{"formula": "zinc-blende GeC", "sg": "F-43m", "xc": "r²SCAN", "net magnetic moment [μB/atom]": 0.00}
{"formula": "Y2ZnIn3", "sg": "#194", "xc": "r²SCAN", "states at the Fermi level per eV per atom of its element (Y 4d)": 0.75, "states at the Fermi level per eV per atom of its element (Zn 3d)": 0.012, "states at the Fermi level per eV per atom of its element (In 5s)": 0.016, "states at the Fermi level per eV per atom of its element (In 5p)": 0.28}
{"formula": "ScSe", "sg": "P63/mmc", "xc": "HSE", "calculated band gap [eV]": 0.00}
{"formula": "Ag5Au", "sg": "#65", "xc": "r²SCAN", "bulk modulus [GPa]": 111}
{"formula": "ScSe2", "sg": "C2/m", "case": "electrons", "xc": "HSE06 + spin-orbit coupling", "Seebeck coefficient at 600 K (doping 1e+18 per cm³) [μV/K]": -638, "Seebeck coefficient at 600 K (doping 1e+19 per cm³) [μV/K]": -440, "Seebeck coefficient at 600 K (doping 1e+20 per cm³) [μV/K]": -246, "Seebeck coefficient at 600 K (doping 1e+21 per cm³) [μV/K]": -82}
{"formula": "Cs2CeO3", "sg": "#36", "xc": "HSE", "calculated band gap [eV]": 4.00}
{"formula": "Au3Sn", "sg": "#139", "xc": "r²SCAN", "formation energy [eV/atom]": 0.01}
{"formula": "CuV2Se4", "sg": "#12", "xc": "PET-OMat-S (machine-learned potential)", "bulk modulus [GPa]": 44}
{"formula": "GdMgAu", "sg": "P-62m", "case": "(11-20) surface", "xc": "r²SCAN", "surface energy [J/m2]": 1.04}
{"formula": "HoGa6", "sg": "#125", "xc": "r²SCAN", "width of hyperbolic range [eV]": 0.00, "mean interband ε2 from 800 to 2500 nm": 42}
{"formula": "Ni8Bi2P", "sg": "Immm", "xc": "HSE", "formation energy [eV/atom]": -0.08}
{"formula": "YbAg2", "sg": "#139", "xc": "r²SCAN", "unscreened plasma energy of free electrons [eV]": 3.94, "lowest plasmon [eV]": 6.32, "plasmonic quality −ε1/ε2 at 633 nm": 1.0, "sunlight absorbed by an opaque piece [%]": 37, "daylight through a 10 nm film [%]": 43, "width of hyperbolic range [eV]": 0.00}
{"formula": "Ba6SnNb4O18", "sg": "R-3m", "case": "Ba vacancy, site 6c at 0 0 0.36, in the growth that favours it most", "xc": "r2SCAN with HSE06 band edges", "remark": "further charges may be stable", "formation energy with Fermi level in mid gap [eV]": 0.89}
{"formula": "MgCo3B2", "sg": "#191", "xc": "r²SCAN", "mean Bader basin volume (Mg) [Å³]": 5.6, "mean Bader basin volume (Co) [Å³]": 12.6, "mean Bader basin volume (B) [Å³]": 8.1}
{"formula": "Nb2Mo", "sg": "#139", "case": "(112) surface", "xc": "r²SCAN", "surface energy [J/m2]": 2.71}
{"formula": "Tl3Ba2NpTe6", "sg": "#12", "xc": "r2SCAN+rVV10", "states at the Fermi level [per eV per atom]": 0.52}
{"formula": "ordered NbS1.5Te0.5", "case": "2D sheet, uniaxial strain of +1.6% parallel to the shortest primitive vector, no Poisson relaxation", "xc": "r²SCAN", "remark": "doubtful", "work function [eV]": 5.95}
{"formula": "alpha-dilithium oxide", "case": "[001] axis strained uniaxially by +1.5%", "xc": "r²SCAN", "lowest optical phonon at the zone centre (negative if imaginary) [cm⁻¹]": 448.5, "mean electronic relative permittivity": 2.738, "long-wavelength refractive index (mean over directions)": 1.655, "birefringence (extraordinary less ordinary index)": -0.002, "measured": "unstrained Li2O (Fm-3m): electronic permittivity = 2.68 (infrared reflectivity), refractive index = 1.644 (at 589.3 nm, 293 K)"}
{"formula": "BaAl2O(BO3)2", "sg": "#155", "case": "Vac_O, 18f site at (0.03, 0.57, 0.93), most favorable growth conditions for the defect", "xc": "r2SCAN with HSE06 band edges", "formation energy with Fermi level in mid gap [eV]": 2.11}
{"formula": "ordered Ge0.2Si0.8C", "sg": "#119", "xc": "r²SCAN", "hole mass (harmonic mean over directions) [m_e]": 0.462}
{"formula": "Al6C3N2", "sg": "#166", "xc": "HSE", "calculated band gap [eV]": 0.37}
{"formula": "InPS3", "sg": "#36", "xc": "r2SCAN+D3(BJ)", "volume [Å³/atom]": 20.8}
{"formula": "Sr2ScSbO6", "sg": "#14", "case": "Sr_Sc", "xc": "HSE", "remark": "further charges may be stable", "transition level above valence band (+1/0) [eV]": 0.20, "transition level below conduction band (+1/0) [eV]": 5.51, "transition level above valence band (0/-1) [eV]": 0.79, "transition level below conduction band (0/-1) [eV]": 4.92}
{"formula": "Ag5SbS4", "sg": "Cmc21", "xc": "r²SCAN", "electron density of states mass [m_e]": 0.27, "effective density of conduction states at 300 K [per cm³]": 3.5e+18, "distance to the next conduction band [eV]": 0.12, "hole mass [m_e]": 1.3, "hole density of states mass [m_e]": 2.6, "effective density of valence states at 300 K [per cm³]": 1e+20}
{"formula": "Pd2PtAl", "sg": "#123", "xc": "GGA-PBEsol", "density of states within about 0.2 eV of the Fermi level [states/eV per atom]": 0.482, "mean Fermi velocity [10⁵ m/s]": 6.172, "shear modulus (Hill average) [GPa]": 66.82, "Young's modulus (Hill average) [GPa]": 181.2, "elastic constant C11 [GPa]": 294.5, "elastic constant C12 [GPa]": 139.2}
{"formula": "Ag15In4Sn", "sg": "#123", "xc": "r²SCAN", "unscreened plasma energy of free electrons [eV]": 7.58, "least unscreened plasma energy over polarisations [eV]": 7.11, "plasmonic quality −ε1/ε2 at 633 nm": 3.1, "sunlight absorbed by an opaque piece [%]": 16, "daylight through a 10 nm film [%]": 40, "width of hyperbolic range [eV]": 0.00}
{"formula": "SrAgLaIn", "sg": "#99", "xc": "LAK", "calculated band gap [eV]": 0.00}
{"formula": "zircon-type praseodymium vanadate", "case": "temperature: 300 K", "xc": "r²SCAN", "frequency below which heat is carried in 100 nm grains (50%) [cm-1]": 73, "frequency below which heat is carried in 100 nm grains (90%) [cm-1]": 181}
{"formula": "SrLaNiO4", "sg": "#63", "case": "temperature: 300 K", "xc": "r2SCAN+U", "lattice thermal conductivity (a) [W/(m K)]": 4.3, "lattice thermal conductivity (b) [W/(m K)]": 2.9, "lattice thermal conductivity (c) [W/(m K)]": 4.5}
{"formula": "Fm-3m LiH(100) on F-43m ZnS(110)", "xc": "r2SCAN+rVV10", "work of separation [J/m²]": 0.58, "shortest distance across [Å]": 1.72, "interface dipole [eV]": -1.81}
{"formula": "Fe4Nb2O9", "sg": "#9", "xc": "r2SCAN+U", "energy above hull [meV/atom]": 0.0, "density [g/cm³]": 5.44}
{"formula": "Fe5Ni", "sg": "P4/mmm", "xc": "r²SCAN", "net magnetic moment [μB/atom]": 2.42}